Simulation summary

Formula	Symmetry	Case	Theory	Bulk resistivity at room temperature [μΩ-cm]	observed
epsilon-ZrH2	-	under uniaxial strain of -3.6% in the [100] direction, other dimensions fixed	PBEsol	14.3	-
Os	P63/mmc	+0.8% biaxial strain in the (0001) plane	r²SCAN	7.8	unstrained Os (hcp, P63/mmc): resistivity 9.1 μΩ cm (polycrystal, 295 K)
cubic LaB6	Pm-3m, no. 221	[001] axis strained uniaxially by +3%	r²SCAN	8.5	unstrained LaB6 (Pm-3m): resistivity 15 μΩ cm (300 K)
B1 ScSb	-	-	r²SCAN	16.5	-
H-phase Ti2AlC	-	under 5 GPa	PBEsol	10.4	Ti2AlC (P63/mmc) at ambient pressure: resistivity 36 μΩ cm (295 K)
MgRh2Tl	Fm-3m	-	PBEsol	5.3	-
CrB-type NiB	-	under 3 GPa	PBEsol	9.8	NiB (Cmcm) at ambient pressure: resistivity 50 μΩ cm (295 K)
fluorite-type NiSi2	-	sheared by +4.5% between the [001] and [110] axes	r²SCAN	12.1	unstrained NiSi2 (Fm-3m): resistivity 50 μΩ cm (295 K)